Task: estimate the r²SCAN+rVV10 result for RbSnSb (R3m).
Answer: average volume per atom 38.4 Å³/atom

Q: What does r²SCAN give for Li2Y2FeS5 (P2_1/m)?
A: The average volume per atom is 21.0 Å³/atom.

Task: estimate the r²SCAN with spin–orbit coupling result for YFeGa (C2/m).
Answer: magnetic anisotropy ΔE 0.15 meV per magnetic atom, magnetic hardness parameter κ 2.02, theoretical (BH)_max 26 kJ/m³ and net spin magnetization 0.36 T

Q: What does r²SCAN+rVV10 give for ZrF (R-3m)?
A: The orbital-resolved DOS at EF for Zr 4d (eV⁻¹ per Zr atom) is 0.41 and the orbital-resolved DOS at EF for F 2p (eV⁻¹ per F atom) is 0.010.

Q: What does DFT (r²SCAN) give for NiTeO3 (Pnma) (start: r²SCAN)?
A: The energy gap Eg of the r²SCAN calculation used as input to G₀W₀ is 2.17 eV.

Task: estimate the r²SCAN result for ZnIrTaO6 (P4_2nm).
Answer: rms displacement of O along c at 298 K 0.070 Å and root-mean-square displacement of oxygen perpendicular to the c axis at 298 K 0.078 Å

Q: What does GGA-PBEsol give for Ni2Pd (Immm)?
A: The electron-phonon coupling strength in the minority spin channel is 0.41 and the λtr (minority spin) is 0.45.

Q: What does r²SCAN with spin–orbit coupling give for Fe3GaAl (R-3m)?
A: The net spin magnetization is 1.10 T.

Task: estimate the r²SCAN result for SnPb3Se2Te2 (Fmm2).
Answer: lattice constant a 8.932 Å, b 12.67 Å, lattice constant c 9.190 Å, mass density 7.367 g/cc and average nearest-neighbor distance ⟨dNN⟩ 3.009 Å

Q: What does r²SCAN give for Na3Ag5Cl8 (R-3m)?
A: The r2SCAN band gap without spin-orbit coupling is 2.09 eV.

Task: estimate the r²SCAN result for Hf2NiRh5 (Pbam).
Answer: Drude plasma energy ħΩ_p 4.59 eV, root mean square (RMS) electron velocity on the Fermi surface 4.09 ×10⁵ m/s, bulk resistivity × electron mean free path 10.3 ×10⁻¹⁶ Ω m², smallest principal plasma frequency 4.30 eV, largest intraband plasma frequency 5.00 eV and ρ0λ along the best axis 9.10 ×10⁻¹⁶ Ω m²

Task: estimate the r²SCAN+U result for NaCo2InF8 (Cmmm).
Answer: EFG Vzz (Na) -0.90 ×10²¹ V/m², EFG asymmetry parameter η at the Na site 0.44, unsigned quadrupole coupling constant (QCC) of Na 2.27 MHz, frequency of the uppermost Na NQR line 1.17 MHz, EFG Vzz (Co) -9.41 ×10²¹ V/m² and EFG asymmetry parameter η at the Co site 0.07

Task: estimate the r²SCAN+rVV10 result for KTbS2 (R-3m) (at 300 K).
Answer: median phonon mean free path for heat conduction 25 nm, median speed of heat-carrying phonons 2.3 km s⁻¹ and thermal-conductivity-weighted median phonon lifetime 11 ps

Q: What does r²SCAN give for LiBaPd2Ge2 (P-3m1)?
A: The heat of formation is -0.70 eV/atom.

Task: estimate the r²SCAN result for the (112) surface of Sr3Cu2O5 (Immm) (ending in SrO over Cu, from the bulk band edges).
Answer: surface ionisation energy 3.48 eV

Q: What does r²SCAN+U give for MnP4O12 (C2/c)?
A: The 3d orbital population per Mn atom (occupied states) is 4.7, the centre of gravity of the occupied Mn 3d states with respect to the top of the valence band is -5.23 eV, the 3p orbital population per P atom (occupied states) is 1.1, the centre of gravity of the occupied P 3p states with respect to the top of the valence band is -6.58 eV, the 2p orbital population per O atom (occupied states) is 5.0 and the centre of gravity of the occupied O 2p states with respect to the top of the valence band is -3.89 eV.

In the lab, unstrained Cu2ZnSnS4 (I-4) shows a highest zone-centre phonon of 352 cm⁻¹ (single crystal, polarised Raman scattering).
Task: estimate the HSE result for Cu2ZnSnS4 (I-4) (uniaxially strained by +3% along [001], zero transverse strain) (remark: without LO-TO splitting).
Answer: highest phonon wavenumber at q = 0 (without LO–TO splitting) 343 cm^-1

Q: What does HSE06 with spin–orbit coupling give for p-type transport in BaCuAs (P-6m2)?
A: The largest ratio of power factor to scattering time at 300 K with a thermopower of at least 100 μV/K in magnitude is 4.3 ×10¹⁰ W/(m K² s) and the largest ratio of power factor to scattering time at 600 K with a thermopower of at least 100 μV/K in magnitude is 16 ×10¹⁰ W/(m K² s).

Q: What does r²SCAN give for Ag5Au4Sn (C2/m)?
A: The ħω_p (intraband, unscreened) is 7.01 eV, the unscreened plasma energy (minimum over polarisation directions) is 6.38 eV, the −ε′/ε″ (633 nm) is 1.7, the solar-weighted absorptance of an optically thick sample is 21 %, the visible light transmission (VLT) through a 10 nm film is 37 % and the width of the photon-energy range with hyperbolic dispersion is 0.00 eV.

Q: What does r²SCAN give for PbCd2ZnSe4 (Pm) (remark: without LO-TO splitting)?
A: The highest phonon wavenumber at q = 0 (without LO–TO splitting) is 213 cm^-1.

Task: estimate the r²SCAN result for Ba2PtAg (Amm2).
Answer: average volume per atom 32.4 Å³/atom

Task: estimate the r²SCAN result for a random alloy of La1.5Gd0.5O3 (P-3m1).
Answer: average volume per atom 15.9 Å³/atom

Task: estimate the r²SCAN result for Cu2MnSnSeS3 (Cm).
Answer: EFG Vzz (Cu) 1.61 ×10²¹ V/m², EFG asymmetry parameter η at the Cu site 0.42, unsigned quadrupole coupling constant (QCC) of Cu 8.58 MHz, frequency of the uppermost Cu NQR line 4.42 MHz, EFG Vzz (Mn) 1.45 ×10²¹ V/m² and EFG asymmetry parameter η at the Mn site 0.79

Task: estimate the HSE06 with spin–orbit coupling result for p-type transport in nalipoite (NaLi2PO4) (remark: The holes are so heavy that they may hop rather than move in bands, which the calculation assumes).
Answer: Seebeck coefficient S at T = 900 K and doping concentration 1e+18 cm⁻³ 876 uV/K, Seebeck coefficient S at T = 900 K and doping concentration 1e+19 cm⁻³ 678 uV/K, Seebeck coefficient S at T = 900 K and doping concentration 1e+20 cm⁻³ 480 uV/K and Seebeck coefficient S at T = 900 K and doping concentration 1e+21 cm⁻³ 282 uV/K